Calculated properties

According to r²SCAN, Ti2CoGa2 in No. 141 has a nearest neighbours (Ti–Co) of 2.42 Å and a nearest neighbours (Co–Ga) of 2.47 Å.
At the r²SCAN level, Sn2GeAsP2 in No. 42 shows a field gradient Vzz (Sn) of -2.91 ×10²¹ V/m², a field gradient's asymmetry (Sn) of 0.55, a field gradient Vzz (Ge) of -3.73 ×10²¹ V/m², a field gradient's asymmetry (Ge) of 0.41, a quadrupole coupling size (Ge) of 17.7 MHz and a highest NQR line (Ge) of 2.91 MHz.
At the r²SCAN level, CaLaRh4Ge4 in No. 123 shows a quadrupole coupling size (La) of 39.4 MHz, a highest NQR line (La) of 8.45 MHz, a field gradient Vzz (Rh) of -1.69 ×10²¹ V/m² and a field gradient's asymmetry (Rh) of 0.35.
At the r²SCAN level, the (112) surface of La2ZnSb4 in P-4m2 shows a surface energy of 0.69 J/m2.
According to B1WC, Ba3In2P4 in C2/c has a calculated band gap of 1.89 eV.
At the r²SCAN+rVV10 level, C7H7ClCoN2O4 in C2/c shows a mean on site force constant (Co) of 154 N/m, a mean on site force constant (C) of 852 N/m, a mean on site force constant (O) of 432 N/m, a mean on site force constant (N) of 856 N/m, a mean on site force constant (H) of 230 N/m and a mean on site force constant (Cl) of 37 N/m.
Experiment gives PbO2 (P42/mnm) a volume of 13.87 Å³/atom (diffraction). At the DFT-LDA level, PbO2 in I41/amd shows a volume of 16.4 Å³/atom.
According to r²SCAN, CaFe2O4-type BaHo2O4 (at a temperature of 300 K) has a lattice thermal conductivity of 6.2 W/(m K), an isotopically pure lattice thermal conductivity of 6.3 W/(m K), a lattice thermal conductivity in 100 nm grains of 4.2 W/(m K), a lattice thermal diffusivity of 2.7 mm²/s, an isochoric heat capacity of 2.30 MJ/(m³ K) and a heat capacity weighted anharmonic linewidth percent of frequency of 2.2.
According to r²SCAN+rVV10, TlAgInCl6 in No. 5 has a volume of 28.5 Å³/atom.
According to rSCAN, YCuF6 in No. 148 has a net moment of 0.25 μB/atom.
According to r²SCAN, the 121Sb Mössbauer parameters of Ca2Ni4RhSb3 in No. 115 has a mean isomer shift against InSb of 2.01 mm/s.
According to r²SCAN, Pm(SeO3)Cl in No. 62 (remark: 4f levels left out) has an energy above hull of 0.0 meV/atom and a density of 4.27 g/cm³.
According to r²SCAN, Rh2Pt3Sn in No. 70 has a states at the Fermi level of 0.91 per eV per atom.
According to r²SCAN, Pr5Ir4Sn10 in No. 127 has a nearest neighbours (Ir–Sn) of 2.63 Å and a nearest neighbours (Pr–Sn) of 3.16 Å.
At the r²SCAN level, Y3TaO7 in No. 20 shows a strongest Raman line of 791 cm-1, a strongest Raman line percent of area of 19, a strongest Raman line efficiency of 100 ×10⁻⁹ per cm per sr, a total Raman efficiency of 540 ×10⁻⁹ per cm per sr and a mean electronic permittivity of 4.19.
According to GGA-PBEsol, CsRbAg2BrCl3 in No. 8 has a lowest optical phonon at the zone centre (negative if imaginary) of 30.08 cm⁻¹, a mean electronic relative permittivity of 3.361 and a long-wavelength refractive index (mean over directions) of 1.833.
At the r²SCAN+rVV10 level, ordered Sr0.5Ca0.5S in No. 129 (at a temperature of 600 K) shows a frequency below which heat is carried (50%) of 70 cm-1 and a frequency below which heat is carried (90%) of 140 cm-1.
According to r²SCAN+U+rVV10, TiOBr in No. 59 has a mean on site force constant (Ti) of 229 N/m, a mean on site force constant (O) of 191 N/m and a mean on site force constant (Br) of 88 N/m.
According to HSE06+SOC, conduction-band electrons in M-LiTa3O8 has a Seebeck coefficient at 300 K (doping 1e+18 per cm³) of -595 μV/K, a Seebeck coefficient at 300 K (doping 1e+19 per cm³) of -397 μV/K, a Seebeck coefficient at 300 K (doping 1e+20 per cm³) of -207 μV/K and a Seebeck coefficient at 300 K (doping 1e+21 per cm³) of -58 μV/K.
At the r²SCAN level, keithconnite (Pd20Te7) shows a ratio of the second-greatest to the greatest of the three principal plasma energies of 0.82, a share of sunlight that a flat surface absorbs of 43 %, a transmittance of daylight through a film 10 nm thick of 28 %, a plasmonic quality −ε1/ε2 at 633 nm of 0.16, a reflectance at 633 nm of 55 % and a contrast of the reflectance between polarisations at 633 nm of 8 points.
At the r²SCAN level, ZnTeF6 in R-3 shows a volume of 14.4 Å³/atom.
According to r²SCAN, a random alloy of Ta1.875Ru0.125O5 in C2/c has a volume of 11.9 Å³/atom.
At the r²SCAN level, wurtzite BeS in No. 186 shows a rms displacement at 298 K (Be, c) of 0.084 Å, a rms displacement at 298 K (Be, perpendicular to c) of 0.084 Å, a rms displacement at 298 K (S, c) of 0.069 Å and a rms displacement at 298 K (S, perpendicular to c) of 0.070 Å.
According to r²SCAN+rVV10, C8H24F6N2Tc in No. 148 has an energy above hull of 89 meV/atom, a cohesive energy of 4.04 eV/atom and a density of 1.71 g/cm³.
Experiment gives V3Ge (Pm-3n) a = 4.76 Å (beta-W type (A15)). At the rev-vdW-DF2 level, A15 V3Ge in No. 223 shows a lattice constant a of 4.732 Å.
According to SevenNet-l3i5 (machine-learned potential), Al2B2AsP3 in No. 6 has a volume of 16.1 Å³/atom.
According to r²SCAN, EuCu4Al8 in No. 139 has a plasma frequency of 3.77 eV, a rms Fermi velocity of 5.90 ×10⁵ m/s, a resistivity times mean free path of 22.1 ×10⁻¹⁶ Ω m², a lowest plasma frequency of 3.54 eV, a highest plasma frequency of 4.18 eV and a resistivity times mean free path along best axis of 17.8 ×10⁻¹⁶ Ω m².
According to r²SCAN, NbPd6Ga in No. 123 has a plasma frequency of 2.45 eV, a rms Fermi velocity of 4.21 ×10⁵ m/s, a resistivity times mean free path of 38.7 ×10⁻¹⁶ Ω m², a lowest plasma frequency of 2.40 eV, a highest plasma frequency of 2.47 eV and a resistivity times mean free path along best axis of 38.1 ×10⁻¹⁶ Ω m².
At the r²SCAN level, CaSn2Ge in No. 123 shows a volume of 24.4 Å³/atom.
At the r²SCAN+U level, CeNi2F8 in No. 12 shows an electron mass (along c) of 18 m_e.
At the r²SCAN with HSE06 band edges level, Cr on Zn's site in ZnWO4 in P2/c (in the growth that favours it most) (remark: further charges may be stable) shows a formation energy with Fermi level in mid gap of -0.91 eV.
Experiment gives CaSiO3 (P-1) a density of 2.905 g/cm³ (wollastonite, triclinic). At the r²SCAN level, breyite (CaSiO3) in No. 2 shows a density of 3.08 g/cm³, an energy above competing phases of 14 meV/atom and a cohesive energy of 6.32 eV/atom.